First-principles data

formula  space group  case  experiment  functional  remark  result
La2O3  -  Zn migration by the interstitial mechanism, hexagonal, charge +2  -  RPA+ on r2SCAN's orbitals  The lowest form's or the saddle's largest moves, in the smaller cell and then in HSE06, add up to over 0.8 Å, so HSE06's value is less sure; this method missed its lab check  migration barrier (within the (0 0 1) plane) 0.33 eV
Hf2Ti3P2  C2/m  -  -  DFT-r2SCAN  -  formation energy -0.99 eV/atom
CsO₁₂P₄Tb(101̄) slab  P2₁  terminated by half a plane of O over 2 O, half a plane of O and TbP  -  DFT-r2SCAN  4f levels left out  filled surface states above valence top 0.68 eV; empty surface states below conduction bottom 0.17 eV; tensile surface stress averaged over directions 0.2 N/m
La2Rh3IrAs4  P-4m2  -  -  DFT-r2SCAN  -  site moments (Ir) 0.17 μB
BaC₂O₆Tl₂  R3̄m  -  -  r2SCAN with spin–orbit coupling  -  valence spin splitting 0.00 meV; valence spin splitting coefficient α 0.00 eV Å; conduction spin splitting 0.00 meV; conduction spin splitting coefficient α 0.00 eV Å
SrGeSe2  C2/c  -  -  r2SCAN+rVV10  -  gap slope with pressure -85.6 meV/GPa; theoretical gap slope with log volume 3.02 eV; theoretical least direct gap slope with log volume 3.17 eV; hydrostatic bulk modulus 35.3 GPa
CdCu₂Se₂SiTe₂  Fmm2  -  -  r2SCAN+rVV10  -  electron mass (along a) 0.14 m_e; electron mass (along c) 0.16 m_e; electron mass (along b) 0.16 m_e
hematite (ferric oxide)  -  on the r2SCAN+U structure  bulk modulus = 202.7 GPa (hematite, polycrystal, 298 K, isothermal, ultrasonic interferometry)  RPA  -  bulk modulus 208 GPa
MnGa4  Im-3m  -  -  PBEsol+DMFT  not the ground state  largest lasting moment of a d shell in the paramagnet 0.684 μB; largest instantaneous moment of a d shell 2.005 μB; mass enhancement of the quasiparticles 1.723
ordered Cd₀.₂₅Zn₀.₇₅O  Pmn2₁  Zn-on-Cd antisite (ZnCd), in the growth that favours it most  -  r2SCAN with HSE06 band edges  Its formation energy is below zero at every Fermi level, so either the crystal takes up this defect in bulk, or a competing phase that would limit it isn't listed  formation energy with Fermi level at valence band top (charge 0) -0.11 eV
Sr-Y-Mg compound Sr₃YMg₄  P4/mmm  -  -  DFT-r2SCAN  -  electrons per atom (filled shells, Y 4d) 2.6; band centre from the Fermi level (filled shells, Y 4d) -1.01 eV
La-In-Sn compound La₁₄InSn  P4/mmm  -  -  DFT-r2SCAN  metallic, and in good metals electrons carry most of the heat  bulk over shear modulus 1.45; longitudinal sound speed 2.95 km/s; transverse sound speed 1.77 km/s; mean sound speed 1.96 km/s; Debye temperature 178 K; minimum lattice thermal conductivity 0.34 W/(m K)
SnPtGe  F-43m  (110) surface, 4.4 Å film  -  DFT-PBEsol  -  density of states within about 0.2 eV of the Fermi level 0.500 states/eV per atom
CsCl-type ruthenium aluminide  -  -  formation enthalpy = -124 kJ/mol (by direct synthesis calorimetry)  rVV10  -  formation energy -0.63 eV/atom
BiSbS3  Pnma  -  -  r2SCAN+rVV10 and r2SCAN  -  electron Frohlich coupling 0.949; electron polaron binding 25 meV; electron polaron mass 0.38 m_e; hole Frohlich coupling 2.14; hole polaron binding 57 meV; hole polaron mass 2.6 m_e
La₃NOS₂  C2/m  N-on-S antisite (NS), site 4i at 0.21 0 0.16  -  DFT-HSE06  -  transition level above valence band (0/-1) 0.91 eV; transition level below conduction band (0/-1) 2.02 eV
O₆₆.₆₇Zr₃₃.₃₃ glass  -  Pb substitutional on Zr (PbZr), mean over sites  -  DFT-HSE06  this method missed its lab check; a learned potential made the glass; only 2 of 6 sites gave a value  vertical level above valence band (charge +1 to 0) 2.23 eV; vertical level below conduction band (charge +1 to 0) 3.04 eV
V3OF11  Pc  -  -  r2SCAN+U+rVV10  -  gap slope with pressure -59.7 meV/GPa; theoretical gap slope with log volume 1.48 eV; theoretical least direct gap slope with log volume 1.20 eV; log moment slope with log volume 0.03; hydrostatic bulk modulus 24.8 GPa
4Hb-tantalum disulfide  P6₃/mmc  -  TaS2 (trigonal): density = 7.16 g/cm³ (powder, x-ray diffraction)  r2SCAN+rVV10  -  shear modulus 35.2 GPa; Young's modulus 86.3 GPa; Poisson ratio 0.22; density 7.01 g/cm³; hydrostatic bulk modulus 37.9 GPa; universal anisotropy index 4.7
Hf-Ta-Ru compound HfTaRu₂  Fm3̄m  -  -  DFT-r2SCAN  -  magnetisation 0.056 T; spin polarisation at Fermi level 41 %
Al₂C₉OSi₈  P3m1  -  -  r2SCAN+rVV10  -  formation energy -0.51 eV/atom
InAlTe2  I4/mcm  -  -  DFT-PBEsol  without LO-TO splitting  highest zone-center phonon frequency 330 cm-1
CaBiSe2Br  C2/m  -  -  DFT-PBEsol  -  hole mass (harmonic mean over directions) 1.679 m_e
Ba-Mg-Sn compound Ba₂Mg₁₂Sn₇  P3̄  (112̄0) surface plane, terminated by Sn over Mg  -  DFT-r2SCAN  -  work function 2.93 eV
tetragonal CsAuI3 perovskite  I4/mmm  -  band gap = 1.06 eV (powder, optical absorption edge)  rVV10  -  theoretical least direct gap 0.36 eV
TbIr2B2  Fddd  -  -  DFT-r2SCAN  -  electrons per atom (filled shells, Tb 5d) 1.9; band centre from the Fermi level (filled shells, Tb 5d) -3.46 eV; electrons per atom (filled shells, Ir 5d) 7.8; band centre from the Fermi level (filled shells, Ir 5d) -4.22 eV; electrons per atom (filled shells, B 2p) 2.5; band centre from the Fermi level (filled shells, B 2p) -4.66 eV
copper cadmium germanium sulfide (Cu₂CdGeS₄)  I4̄2m  mobile electrons  -  r2SCAN with spin–orbit coupling  The undoped crystal's own electrons and holes change the coefficient by 10 μV/K or more up to 10¹⁸ per cm³ at 900 K, and the second set's often at heavier doping and lower temperature too. Those values hang on the gap, and on giving electrons and holes the same relaxation time. r2SCAN usually makes a gap too narrow. HSE06 gives these bands a gap of 1.60 eV  Seebeck coefficient at 600 K (doping 1e+18 per cm³) -347 μV/K; Seebeck coefficient at 600 K (doping 1e+19 per cm³) -167 μV/K; Seebeck coefficient at 600 K (doping 1e+20 per cm³) -66 μV/K
barium copper oxide (BaCu₂O₃)  Cmmm  -  -  DFT-r2SCAN  without LO-TO splitting  highest zone-center phonon frequency 593 cm-1
sodium manganese gallium selenide (NaMn₂GaSe₄)  Pmn2₁  -  -  r2SCAN+rVV10  -  electrons per atom (filled shells, Mn 3d) 5.3; band centre from the valence band top (filled shells, Mn 3d) -2.27 eV; electrons per atom (filled shells, Ga 4s) 1.0; band centre from the valence band top (filled shells, Ga 4s) -7.19 eV; electrons per atom (filled shells, Ga 4p) 1.7; electrons per atom (filled shells, Se 4p) 4.9
ordered Sb₂Se₂.₂₅S₀.₇₅  P1̄  Sn substitutional on Sb (SnSb)  -  the study of a defect (r2SCAN+rVV10, against HSE06's band edges)  -  defect's formation energy in mid-gap, under the growth that favours it 0.38 eV
Mo (110) coating on Ga₂O₃ (100) (β-gallia structure)  -  -  -  r2SCAN+rVV10  this method failed a lab check: a work of adhesion's change between two substrates  work of separation 1.73 J/m²; work of adhesion (at most twice the metal's surface energy) 1.73 J/m²; contact angle 119 degrees
copper magnesium rhodium oxide (Cu₃MgRh₂O₆)  C2/m  double counting: following, bands: pbesol, kelvin: 600  -  PBEsol+DMFT at 600 K, paramagnetic  -  paramagnet's gap by DMFT 0.0 eV; mass enhancement by DMFT 1.01; electronic heat capacity coefficient γ by DMFT, per formula unit 20.8 mJ/(mol K²); paramagnet's largest lasting local moment along one axis by DMFT 0.00 μB; largest instantaneous local moment along one axis by DMFT 1.05 μB